[PBEsol+DMFT] tetragonal Ni₅Al₄Si (P4/mmm): coefficient of the T-linear term in the electronic heat capacity = 8.66 mJ/(mol K²)
[PBEsol+DMFT] tetragonal MnAl₄ (I4/m): coefficient of the T-linear term in the electronic heat capacity = 50.55 mJ/(mol K²)
[PBEsol+DMFT] tetragonal Ti₂NbCu₁₂ (I4/m): coefficient of the T-linear term in the electronic heat capacity = 27.66 mJ/(mol K²)
[PBEsol+DMFT] trigonal IrCoCu₂Al₆ (P3m1), +2.25% shear deformation between [0001] and [11̄00]: coefficient of the T-linear term in the electronic heat capacity = 5.74 mJ/(mol K²)
[PBEsol+DMFT] VO (R-3m), started as C2/m: coefficient of the T-linear term in the electronic heat capacity = 6.362 mJ/(mol K²)
[PBEsol+DMFT] tetragonal Mg₂NiAg (P4/mmm), (110) facet, slab thickness = 6.5 Å: coefficient of the T-linear term in the electronic heat capacity = 3.692 mJ/(mol K²)
[PBEsol+DMFT] orthorhombic Li₂NbO₃ (Immm): coefficient of the T-linear term in the electronic heat capacity = 3.798 mJ/(mol K²)
[PBEsol+DMFT] rhombohedral LaNiO₃: coefficient of the T-linear term in the electronic heat capacity = 9.360 mJ/(mol K²); vs experimental value: Sommerfeld coefficient = 11.7 mJ/(mol K²) (on a single crystal)
[PBEsol+DMFT] tetragonal CoNi₂Ga (P4/mmm): coefficient of the T-linear term in the electronic heat capacity = 45.00 mJ/(mol K²)
[PBEsol+DMFT] orthorhombic LaWFe (Imma): coefficient of the T-linear term in the electronic heat capacity = 11.010 mJ/(mol K²)
[PBEsol+DMFT] TaFeGa5 (P4/mmm): coefficient of the T-linear term in the electronic heat capacity = 9.835 mJ/(mol K²)
[PBEsol+DMFT] tetragonal LaMo₂Si₂C (P4/mmm): coefficient of the T-linear term in the electronic heat capacity = 8.034 mJ/(mol K²)
[PBEsol+DMFT] rhombohedral BaRh₂Sn (R3̄m): coefficient of the T-linear term in the electronic heat capacity = 8.152 mJ/(mol K²)
[PBEsol+DMFT] orthorhombic Ta₂NbN₃ (Amm2): coefficient of the T-linear term in the electronic heat capacity = 0.474 mJ/(mol K²)
[PBEsol+DMFT] hexagonal Sc₃Pd₂Al₃Si (P6̄2m): coefficient of the T-linear term in the electronic heat capacity = 7.218 mJ/(mol K²)
[PBEsol+DMFT] tetragonal TiGa₂ (I4₁/amd): coefficient of the T-linear term in the electronic heat capacity = 2.358 mJ/(mol K²)
[PBEsol+DMFT] Ni4Zn, (110) film, about 12 Å thick ({210} on the underlying cubic axes), with Pt for the outermost Ni: coefficient of the T-linear term in the electronic heat capacity = 53.90 mJ/(mol K²)
[PBEsol+DMFT] rhombohedral Ca₂Rh₃Zn (R3̄m): coefficient of the T-linear term in the electronic heat capacity = 9.282 mJ/(mol K²)
[PBEsol+DMFT] orthorhombic Co₅PtAl₂ (Amm2): coefficient of the T-linear term in the electronic heat capacity = 60.976 mJ/(mol K²)
[PBEsol+DMFT] IrCo2Ni2 (P4/m), 1 + 1 superlattice: coefficient of the T-linear term in the electronic heat capacity = 37.460 mJ/(mol K²)
[PBEsol+DMFT] K2NiF4-type SRO214 (Sr2RuO4): coefficient of the T-linear term in the electronic heat capacity = 18.676 mJ/(mol K²); vs experimental value: Sommerfeld coefficient = 38.99 mJ/(mol K²) (K2NiF4-type, specific heat)
[PBEsol+DMFT] orthorhombic Fe₂AlB₂ (Cmmm), under uniaxial strain of +3.6% in the [100] direction: coefficient of the T-linear term in the electronic heat capacity = 32.145 mJ/(mol K²)
[PBEsol+DMFT] HfFeRhIn (F-43m): coefficient of the T-linear term in the electronic heat capacity = 2.392 mJ/(mol K²)
[PBEsol+DMFT] orthorhombic TiVO₄ (C222₁): coefficient of the T-linear term in the electronic heat capacity = 97.32 mJ/(mol K²)
[PBEsol+DMFT] monoclinic VSnS₂Se₂ (P2/m): coefficient of the T-linear term in the electronic heat capacity = 14.934 mJ/(mol K²)
[PBEsol+DMFT] tetragonal ScFeSi (I4/mmm), (100) facet, slab thickness = 5.8 Å: coefficient of the T-linear term in the electronic heat capacity = 13.707 mJ/(mol K²)
[PBEsol+DMFT] orthorhombic ordered Mo₀.₅W₀.₅TlO₄ (Pmmm): coefficient of the T-linear term in the electronic heat capacity = 6.078 mJ/(mol K²)
[PBEsol+DMFT] trigonal Ti₂Nb₄CN₅ (P3m1): coefficient of the T-linear term in the electronic heat capacity = 21.94 mJ/(mol K²)
[PBEsol+DMFT] monoclinic Ti₅Se₂S₂ (C2/m): coefficient of the T-linear term in the electronic heat capacity = 20.574 mJ/(mol K²)
[PBEsol+DMFT] Nb3VS8 (Imm2): coefficient of the T-linear term in the electronic heat capacity = 40.18 mJ/(mol K²)
[PBEsol+DMFT] rutile vanadium(IV) oxide (VO2) (P4₂/mnm): coefficient of the T-linear term in the electronic heat capacity = 21.690 mJ/(mol K²)
[PBEsol+DMFT] monoclinic V₂Sn₃Se₁₀ (C2/m): coefficient of the T-linear term in the electronic heat capacity = 66.02 mJ/(mol K²)